Computed values

Holes in λ-praseodymium orthoborate was studied in HSE06, where its thermoelectric power (TEP) at 600 K with doping of 1e+18 per cubic centimetre equals 712 μV/K, its thermoelectric power (TEP) at 600 K with doping of 1e+19 per cubic centimetre equals 514 μV/K, its thermoelectric power (TEP) at 600 K with doping of 1e+20 per cubic centimetre equals 317 μV/K and its thermoelectric power (TEP) at 600 K with doping of 1e+21 per cubic centimetre equals 135 μV/K.
Y4Au2In5 (P2/m, monoclinic) was studied in r2SCAN, where its absorptive part of the interband relative permittivity at 3 eV equals 13 and its absorptive part of the interband relative permittivity at 5 eV equals 5.8.
MgAg7Zn5 (Imm2) was studied in r2SCAN, where its unscreened plasma frequency equals 6.53 eV, its root-mean-square Fermi velocity equals 9.59 ×10⁵ m/s, its ρ0λ product equals 11.5 ×10⁻¹⁶ Ω m², its minimum unscreened plasma frequency equals 6.18 eV, its maximum Drude plasma frequency equals 6.99 eV and its ρ × λ (best axis) equals 9.98 ×10⁻¹⁶ Ω m².
Within r2SCAN with HSE06 band edges, N vacancy in Ga3AlN4 (P-43m) is found to have a (0/-1) thermodynamic transition level above the valence band edge of 3.56 eV and a (0/-1) thermodynamic transition level below the conduction band edge of 0.07 eV.
ZrCu4ZnAl2 (P4/mmm, tetragonal) was studied in PBEsol, where its elastic constant C33 equals 178.0 GPa, its elastic constant C44 equals 77.79 GPa, its VRH Poisson's ratio equals 0.302, its isotropic aggregate VP equals 5.537 km/s, its speed of sound (shear waves, polycrystal) equals 2.947 km/s and its θD from the mean sound velocity equals 408.3 K.
GeBi2Te4 (R-3m) (+1.5% uniaxial strain along [1-100]) was studied in r2SCAN+rVV10, where its calculated energy gap equals 0.75 eV. In experiments on unstrained GeBi2Te4 (R-3m), the band gap is 0.2 eV.
Mn2Pd3Ge (C2/m) was studied in r2SCAN, where its density of states at the Fermi level equals 0.46 per eV per atom.
Tellurium incorporated on the copper sublattice in rhombohedral β-CuCNS (site fraction 1/8) was studied in TM, where its total spin magnetic moment of the cell equals 1 μ_B.